First-principles data

compound & space group & system & functional & remark & result & observed \\
\hline
NaCr2ThO8 & I-4m2 & - & r²SCAN+U & - & conduction-band density-of-states effective mass 9.9 m0; Nc at room temperature 7.8e+20 cm^-3; gap to the next-higher conduction band in the same spin channel 0.06 eV; hole effective mass 9.0 m0; m*_DOS,h 7.3 m0; effective density of states at the valence band edge at room temperature 4.9e+20 cm^-3 & - \\
Ir(111)/polar orthorhombic hafnia-structured ZrO2(210) & - & - & r²SCAN+rVV10 & - & interfacial distance 2.14 Å & - \\
Mn2GeSe4 & I-42m & - & r²SCAN+rVV10 & - & bulk modulus B 33 GPa & - \\
K2Zn3S4 & Ibam & - & HSE06 hybrid DFT & - & calculated smallest direct band-gap energy Eg,dir 3.81 eV & K2Zn3S4 (P2/c): band gap 3.7 eV (powder, diffuse reflectance) \\
non-crystalline TaO (atomic ratio Ta:O = 28.6:71.4) & - & zinc interstitial, average over sites & HSE06 hybrid DFT & this method failed its lab check; a learned potential made the glass; the carrier often lies away from the defect & transition level ε(+2/+1) measured from the VBM 4.44 eV; transition level ε(+2/+1) measured down from the CBM 0.44 eV; transition level ε(+1/0) measured from the VBM 4.01 eV; transition level ε(+1/0) measured down from the CBM 0.87 eV & - \\
film of Si(100) on Ge(100), coincidence cell 2 & - & - & r²SCAN+rVV10 & - & minimum distance across the interface 2.42 Å & - \\
CaIrSn & P4/nmm & - & r2SCAN meta-GGA & - & spectral position of the reflectivity minimum 440 nm; minimum reflectance of the dip 38 % & - \\
trigonal YOF & - & - & r2SCAN meta-GGA & - & average electron effective mass 1.40 m0 & - \\